SrAl₂Se₄ (space group Cccm) by r²SCAN+rVV10 => 3p orbital population per Al atom (occupied states) 1.7, 4p orbital population per Se atom (occupied states) 4.8, VBM-referenced center of mass of the occupied Se 4p partial DOS -1.77 eV
C₁₂H₁₄Cl₂N₂Sn (space group P2₁/c) by r²SCAN+rVV10 => elastic shear modulus 9.5 GPa, Young's modulus 24.2 GPa, Poisson's ratio (μ) 0.27, ρ 1.87 g cm⁻³, K 11.8 GPa, A^U 8.4
Si2Se3 (space group R-3m) by LDA => min. optical phonon freq. at Γ (imag. as negative) 71.89 1/cm
β-hafnium oxide phosphate, at a temperature of 300 K by r2SCAN => cubic-to-harmonic force ratio in percent at classical thermal displacements 12, 100 × τ_4ph⁻¹/τ_total⁻¹ for heat-carrying modes 13, coherences' conductivity κC as a percentage of total lattice thermal conductivity 6
Ca₄BiI₅ (space group C2/m) by r²SCAN+rVV10 => energy above hull (E_hull) 6 meV per atom, cohesive energy 3.53 eV atom⁻¹, ρ 4.35 g cm⁻³, heat of formation with spin-orbit effects included -1.645 eV atom⁻¹
Cd₅ZnS₄Se₂ (space group Pmm2) by SevenNet-0 (machine-learned potential) => min. optical phonon freq. at Γ (imag. as negative) 28.98 1/cm
ordered HgSnSb₀.₅P₁.₅ (space group C2) by r²SCAN+rVV10 => atomic volume 27.2 Å^3/atom
Nb₃Se₄ (0001) (space group P6₃/m), t_film = 6.9 Å by r2SCAN => work function φ 4.51 eV
TaNi₄Al₃ (space group Im3̄m) by r2SCAN => atomic volume 12.6 Å^3/atom
magnesium orthotitanate (space group Imma), under biaxial strain of -0.8% in the (010) plane by r2SCAN => energy relative to the unstrained structure 1.460 meV per atom, average in-plane stress (σxx + σyy)/2 (tensile > 0) -2.418 GPa
cesium pertechnetate (space group Pnma), holes by r²SCAN + SOC (remark: The holes are so heavy that they may hop rather than move in bands, which the calculation assumes) => 600 K Seebeck coefficient when doped to 1e+18 carriers per cubic centimeter 876 μV K⁻¹, 600 K Seebeck coefficient when doped to 1e+19 carriers per cubic centimeter 677 μV K⁻¹, 600 K Seebeck coefficient when doped to 1e+20 carriers per cubic centimeter 479 μV K⁻¹, 600 K Seebeck coefficient when doped to 1e+21 carriers per cubic centimeter 282 μV K⁻¹
Sr3IrO6 (space group P21/c) by r2SCAN => elastic shear modulus 47.8 GPa, Young's modulus 126 GPa, Poisson's ratio (μ) 0.32, ρ 6.23 g cm⁻³, K 115 GPa, A^U 0.74
sodium gallate (space group Pna2₁) by r2SCAN => electric field gradient Vzz at Na -0.94 ×10²¹ V/m², sodium electric field gradient (EFG) asymmetry parameter 0.45, absolute value of eQV_zz/h at the sodium nucleus 2.36 MHz, maximum sodium nuclear quadrupole resonance (NQR) frequency 1.22 MHz, electric field gradient Vzz at Ga -1.06 ×10²¹ V/m², gallium electric field gradient (EFG) asymmetry parameter 0.57; vs measured: field gradient asymmetry = 0.4 (for Ga, by solid-state NMR, on a powder)
ZnFe₇N₂ (space group I4/mmm) by r2SCAN (remark: doubtful: two programs disagree under PBEsol) => ρ 7.224 g cm⁻³, lattice constant a 5.296 angstrom, mean distance d_avg of the 2 nearest atoms from the Zn site 2.107 angstrom
Sc₅AsS₄ (space group Immm) by r2SCAN => elastic shear modulus 60.4 GPa, Young's modulus 151 GPa, Poisson's ratio (μ) 0.25, ρ 3.89 g cm⁻³, K 102 GPa, A^U 1.1
PbHg₂ZnS₄ (space group R3m) by PBEsol0 => calculated direct band gap 1.919 eV